DFT results

[RPBE] La4SiTe3 in Pm-3m, (100) facet: RPBE-calculated nitrogen adsorption energy ΔE_N* = -0.91 eV
[r2SCAN meta-GGA] Fe8Al in I4/mmm, neutral O at an interstitial site, Al-rich environment, 27 atoms per supercell: formation enthalpy = -1.42 eV
[r²SCAN+rVV10] Cs2ReBr5F in I4mm: 5p orbital population per Cs atom (occupied states) = 6.0, centroid of the occupied Cs 5p PDOS (E_VBM = 0) = -7.29 eV, 5d orbital population per Re atom (occupied states) = 5.0, centroid of the occupied Re 5d PDOS (E_VBM = 0) = -2.86 eV, 4p orbital population per Br atom (occupied states) = 5.4, centroid of the occupied Br 4p PDOS (E_VBM = 0) = -2.30 eV
[r2SCAN meta-GGA] Ag2FeGeSe4 in Pmn2_1: ω_max = 277 1/cm, highest zone-center longitudinal optical phonon frequency = 275 1/cm, centroid of the phonon DOS = 136 1/cm, T_D derived from the average phonon frequency = 260 K, max. phononic bandgap width = 20 1/cm, vibrational energy at 0 K = 25.2 meV per atom
[DFT (PBEsol)] InAl5N3P3 in P3m1: DOS near E_F (about ±0.4 eV) = 0.104 states/eV per atom
[HSE06 hybrid DFT] TaC10N2H10Cl4 in C2/m: size of the largest magnetic moment inside any tantalum atomic sphere = 0.41 Bohr magnetons
[HSE06 hybrid DFT] PdAuF5 in C2/c: calculated E_g^dir = 1.72 eV
[r2SCAN meta-GGA] NiCu3 in I4/mmm: N_3d(E_F) of Ni in states/(eV·Ni atom) = 0.56, N_3d(E_F) of Cu in states/(eV·Cu atom) = 0.10
[HSE06 hybrid DFT] rhombohedral AgBiSe2, under 6 GPa: energy at which optical absorption first reaches 10 per micrometre = 1.922 eV, reflectance (589 nm) = 49.85 %, real refractive index (589 nm) = 5.604, absorption index k at 589 nm = 1.041, real refractive index (193 nm) = 1.022, absorption index k at 193 nm = 1.695
[r²SCAN+rVV10] HfO0.256S1.744 in P-3m1, chemically disordered alloy: average first-neighbour Hf–S interatomic distance = 2.54 Å, average first-neighbour Hf–O interatomic distance = 2.10 Å
[DFT (PBEsol)] Nb4Co3PtSi8 in I-42m: DOS near E_F (about ±0.4 eV) = 0.577 states/eV per atom
[r²SCAN+U] CaCrF6 in R-3: Ca RMS displacement per axis at 298 K = 0.135 Å, Cr RMS displacement per axis at 298 K = 0.118 Å, F RMS displacement per axis at 298 K = 0.164 Å
[HSE06 hybrid DFT] Mg3NiCl8 in R-3m: size of the largest magnetic moment inside any nickel atomic sphere = 1.69 Bohr magnetons
[r²SCAN+rVV10] CsPd2Bi in Pmmn: cesium electric field gradient (V_zz) = -11.8 ×10²¹ V/m², EFG asymmetry (Cs) = 0.00, absolute value of the nuclear quadrupole coupling constant of cesium = 0.978 MHz, highest NQR transition frequency for Cs = 0.210 MHz, palladium electric field gradient (V_zz) = 4.78 ×10²¹ V/m², EFG asymmetry (Pd) = 0.03
[r2SCAN meta-GGA] Ti3Au2In3 in P-62m: calculated band gap with SOC = 0.00 eV
[DFT (PBEsol)] ordered NaBr0.5I0.5, two-dimensional crystal: calculated bandgap = 4.13 eV
[r²SCAN+rVV10 shifted to the HSE06 gap] Sr(ClO4)2·9H2O in Cmcm: photon energy at which the direct absorption coefficient reaches 1 μm⁻¹ = 8.14 eV, calculated absorption onset relative to the band gap = 0.62 eV, photon energy at which the direct absorption coefficient reaches 10 μm⁻¹ = 9.24 eV, α_dir(589 nm) = 0.00 per μm, maximum theoretical PV efficiency for a 0.5-micrometer-thick absorber (direct absorption only) = 0.0 %
[r2SCAN meta-GGA] La4Rh2Pd in I-42d: DOS at the Fermi level = 0.21 per eV per atom
[rVV10] PbFCl-type SrClF: shear modulus (isotropic average) = 26.5 GPa, polycrystalline elastic modulus E = 68.6 GPa, ν (polycrystalline) = 0.293, elastic stiffness constant C11 = 92.2 GPa, elastic stiffness constant C12 = 30.5 GPa, elastic stiffness constant C13 = 43.1 GPa [lab value: C11 93.8 GPa (ultrasonic and Brillouin scattering), C12 29.6 GPa (ultrasonic and Brillouin scattering)]
[r2SCAN meta-GGA] Sr2FeCrAsO3 in P4/nmm: ω_max = 699 1/cm, highest zone-center longitudinal optical phonon frequency = 694 1/cm, centroid of the phonon DOS = 262 1/cm, T_D derived from the average phonon frequency = 503 K, max. phononic bandgap width = 16 1/cm, vibrational energy at 0 K = 48.8 meV per atom
[r²SCAN+rVV10] NiV9O15 in P-1, (211) facet: surface formation energy = 1.61 J m⁻²
[r2SCAN meta-GGA] CrFeB2 in Pmc21: J_s = 1.25 T, Fermi-level spin polarization = 18 %
[r2SCAN meta-GGA] Mo70B30 amorphous alloy (at.%) (remark: a learned potential made the glass): harmonic vibrational heat capacity per unit mass at 100 K = 0.156 J/(g K), harmonic vibrational heat capacity per unit mass at 150 K = 0.215 J/(g K), harmonic vibrational heat capacity per unit mass at 200 K = 0.252 J/(g K), harmonic vibrational heat capacity per unit mass at 250 K = 0.278 J/(g K), harmonic vibrational heat capacity per unit mass at 300 K = 0.296 J/(g K), harmonic vibrational heat capacity per unit mass at 400 K = 0.317 J/(g K)
[r2SCAN meta-GGA] half-Heusler LiAlSi (remark: without LO-TO splitting): ω_max(Γ) = 376 1/cm
[r²SCAN+U] Ga2CrVO6 in R3: ω_max = 695 1/cm, highest zone-center longitudinal optical phonon frequency = 685 1/cm, centroid of the phonon DOS = 392 1/cm, T_D derived from the average phonon frequency = 751 K, max. phononic bandgap width = 0 1/cm, vibrational energy at 0 K = 72.8 meV per atom
[r²SCAN+SOC] Ca3STe2 in P6_3/mmc: heat of formation = -2.00 eV per atom
[r²SCAN+U+rVV10] Rb2AgCrCl6 in Fm-3m: splitting between the top valence band and the next same-spin band = 0.00 eV
[r²SCAN+U] Fe6O5F7 in P1: electron DOS effective mass = 21 mₑ, effective DOS N_c (T = 300 K) = 2.3e+21 cm⁻³, separation between the lowest conduction band and the next one of the same spin = 0.01 eV, energy of the opposite-spin conduction band minimum above the CBM = 0.01 eV, hole density-of-states effective mass = 16 mₑ, effective density of states in the valence band at 300 K = 1.6e+21 cm⁻³
[PET-MAD-S 1.6 (machine-learned potential)] Mg3Hf3NiPd5 in Cmm2, under 4 GPa: volume per atom = 16.5 Å3/atom
[r2SCAN meta-GGA] HfCu4Al8 in I4/mmm (remark: metallic, and in good metals electrons carry most of the heat): K/μ = 1.86, longitudinal wave velocity = 6.13 km s⁻¹, transverse acoustic velocity = 3.43 km s⁻¹, mean acoustic wave velocity = 3.82 km s⁻¹, T_D = 467 K, lower limit of lattice thermal conductivity = 1.2 W m-1 K-1
[r²SCAN+D3(BJ)] ordered CdS0.5Te0.5 in Pmn2_1, (100) facet, thickness t = 8.7 Å: surface ionization potential = 5.87 eV
[r2SCAN meta-GGA] Sc5Al2O2 in Imma: λ⟨ω²⟩ = 237 meV², Allen-Dynes logarithmic average frequency ω_ln (r2SCAN, any SOC correction included) = 20.0 meV